film of Pm-3m Sc3InN(100) on Fddd Ag2SeO4(001) by r2SCAN+rVV10 with HSE06 band edges (remark: this method failed a lab check: a barrier's change between two metals on one substrate) → Schottky barrier to the conduction band 0.51 eV, Schottky barrier to the valence band 1.53 eV
Ba2NbS2Se2 (I4/mmm) by GGA-PBEsol → lowest zone-centre optic mode frequency (negative when imaginary) 60.51 cm-1, phonon-limited basal-plane resistivity at 300 K 71.10 μΩ·cm, c-axis electron-phonon resistivity at 300 K 113.5 μΩ·cm, λ_e-ph 0.372, mean free path of electrons at 300 K 4.007 nm
cubic LiTcF6 (Fm-3m, no. 225) by r²SCAN → μ_0M 0.20 T
HfS2/PtSTe heterobilayer by r2SCAN+rVV10 with HSE06 band edges (remark: unreliable, as it has next to no gap) → ΔE_c (HfS2 relative to PtSTe) -0.964 eV
CaC2-III (C2/m) by optB88-vdW (remark: without LO-TO splitting) → highest Γ-point phonon frequency 1850 cm-1 [observed: CaC2 (I4/mmm): highest zone-centre phonon = 1864 cm⁻¹ (powder, Raman at room temperature)]
trigonal SrBi2O6 (P-31m, no. 162) by DD-r2SCANH with spin-orbit coupling → bandgap difference (lowest direct − fundamental, DD-r2SCANH) 0.09 eV
monoclinic copper(II) pyrovanadate (Cu2V2O7) (C2/c, no. 15) by r²SCAN → Néel temperature T_N 69 K, mean-field transition temperature T_MF 234 K, Weiss temperature θ_W -239 K, energy width of the spin-wave spectrum 165 meV, spin-wave velocity along the fastest direction 80 km/s [observed: Cu2V2O7 (Fdd2): Néel temperature = 35 K (from the magnetisation, on a polycrystal)]
orthorhombic CaLa2PdPt2Sn3 (Amm2, no. 38) by r²SCAN → position of the reflectivity dip 400 nm, reflectance at the local minimum of the reflection spectrum 42 %
cubic TiMnIrGe (F-43m, no. 216), neutral v_Ti, periodic cell with 32 atoms by r2SCAN+rVV10 (remark: doubtful: the moment doesn't fit the electron count, so bands are partly filled on this k-mesh) → total spin moment per cell 4.222 μ_B, maximum local spin moment 1.782 μ_B
hexagonal Nb4AuInC2 (P-6m2, no. 187) by r²SCAN → calculated fundamental gap including spin–orbit effects 0.00 eV
orthorhombic CaAgO2 (Cmmm, no. 65) by HSE → calculated energy gap 0.00 eV
orthorhombic Ag2MgGaF7 (Imma, no. 74), p-type conduction by HSE06 + SOC (remark: The holes are so heavy that they may hop rather than move in bands, which the calculation assumes) → S at carrier concentration 1e+18 cm⁻³ and T = 300 K 827 μV K⁻¹, S at carrier concentration 1e+19 cm⁻³ and T = 300 K 629 μV K⁻¹, S at carrier concentration 1e+20 cm⁻³ and T = 300 K 431 μV K⁻¹, S at carrier concentration 1e+21 cm⁻³ and T = 300 K 234 μV K⁻¹
Mn5Co6Sb (Immm) by r2SCAN + SOC → spin-only saturation magnetization μ₀M_s 1.77 T
tetragonal Hf2Cd(101) slab (I4/mmm, no. 139), top layer Hf, then Hf by r²SCAN → work function 3.59 eV
rhombohedral Sr2RuGa (R3m, no. 160), at 3 GPa by r²SCAN (remark: without LO-TO splitting) → highest Γ-point phonon frequency 266 cm-1
Ba4NiAgO8 (Cmmm) by SevenNet-0 (machine-learned potential) (remark: without LO-TO splitting) → highest Γ-point phonon frequency 441 cm-1
cubic Co3ZnN (Pm-3m, no. 221), spin polarisation off by r²SCAN → atomic volume 10.0 A^3/atom
trigonal CuPbF6 (P-3, no. 147) by SevenNet-0 (machine-learned potential) (remark: doubtful: it relaxed to a cell whose proportions differ from the given one's by over 8%) → G_VRH 13.90 GPa, Hill Young's modulus E_H 31.83 GPa, highest zone-center phonon frequency of the computed cell 464.0 cm-1, E − E(R-3 ordering) 41.32 meV/atom, Hill-averaged Poisson ratio 0.145, polycrystalline longitudinal sound velocity 2.582 km/s
spinel CuRh2S4 by r²SCAN → total magnetic moment per atom 0.00 μ_B/atom
tetragonal SrMnNiAs2(100) slab (I-4m2, no. 119), film thickness 6.0 Å by PBEsol+DMFT → largest local d moment surviving at long times in the paramagnet 3.227 μ_B, largest instantaneous d-electron local moment 3.434 μ_B
orthorhombic NdNiO3 by r2SCAN+U → interband part of Im ε(ω) at a photon energy of 3 eV 2.9, interband part of Im ε(ω) at a photon energy of 5 eV 1.2
amorphous Si20Ge19As15Te46 by r2SCAN+rVV10 (remark: a learned potential made the glass) → density 4.816 g/cm³, Young's modulus of elasticity 27.305 GPa, average CN 2.926, average bond length d_avg 2.564 angstrom, E_form 0.056 eV/atom
Mg2Pd2Al (Immm), +1% uniaxial strain along [001] by HSE → D(E) averaged from about 0.2 eV below to about 0.2 eV above E_F 0.331 states/eV per atom, energy difference ΔE with respect to the unstrained lattice 0.155 meV/atom, uniaxial stress (tension positive) 0.677 GPa
monoclinic Pb2Te3 (C2/c, no. 15) by r2SCAN+rVV10 → energy above hull (E_hull) 78 meV/atom, crystal binding energy relative to isolated atoms 3.06 eV/atom, density 7.78 g/cm³, formation energy per atom including spin-orbit coupling -0.249 eV/atom